In3GaTe2Se2 [P3m1] by PBE+D3(BJ) -> a-axis length 4.123 Å, cell length c 16.79 Å
ScYGaN3 [P3m1] by PBE -> formation energy from the elements -1.13 eV per atom
TlBiBrCl5 [C2/m] by vdW-DF3-opt2 -> magnetic moment per atom 0.00 Bohr magnetons per atom
Si2H6ClF [P21] by r²SCAN+D4 -> ρ 1.29 g/cm^3, energy above the convex hull of competing phases 23 meV/atom
AsOCl3 [P21/m] by rev-vdW-DF2 -> calculated bandgap energy 2.61 eV
CsCl-type caesium hydride by r2SCAN -> ρ 4.01 g/cm^3, energy above the convex hull of competing phases 15 meV/atom, cohesive energy per atom 1.75 eV per atom [measured: CsH (Fm-3m): cohesive energy 82.7 kcal/mol (298 K); CsH (rock salt, Fm-3m): density 3.42 g/cm³ (direct determination)]
CuPt-type InGaAs2 by r2SCAN -> ρ 5.42 g/cm^3, energy above the convex hull of competing phases 34 meV/atom, cohesive energy per atom 3.13 eV per atom
rhombohedral BaTiO3 [R3m] by r²SCAN+rVV10 -> ρ 6.03 g/cm^3, energy above the convex hull of competing phases -49 meV/atom, cohesive energy per atom 6.63 eV per atom [measured: BaTiO3 (tetragonal, P4mm): density 6.06 g/cm³ (single crystal, 299 K)]
Na3HO [R3c] by r2SCAN -> average volume per atom 15.7 Å³ per atom
LaPt2Si2 [P4/nmm] by PBE -> a-axis length 4.321 Å, cell length c 9.891 Å [measured: a = 4.291, c = 9.836 Å (polycrystal, 295 K, powder X-ray diffraction)]
pyrite-type iron dioxide [Pa-3] by r2SCAN -> maximum local moment m_max 1.62 μB, magnetization 0.00 T
Li2BaHfGe2O8 [P-3] by HSE06 -> calculated bandgap energy 5.65 eV
RbN3 [P4/mmm], at 12 GPa by LDA -> average volume per atom 13.9 Å³ per atom
MAX-phase Ti2AlN by PBE -> DOS near EF (about ±0.2 eV) 0.464 states/eV per atom
LiCaP [P4/nmm] by an independent-particle absorption spectrum (r²SCAN+rVV10, shifted to HSE06's gap) -> maximum theoretical power conversion efficiency (PCE) of a solar absorber layer 100 nm thick 16.5 %, birefringence value (Δn) at λ = 589 nm 0.069, n(589 nm) 2.93, calculated offset of the absorption edge above Eg 0.07 eV
GaSb, doped with 10^20.25 cm⁻³ Zn, grown at 700 °C with anion share 1 by HSE (33% exact exchange) defect energies in mass action -> log10 of the p-type carrier density in 1/cm³ 20.21, solute supersaturation Δμ -0.220 eV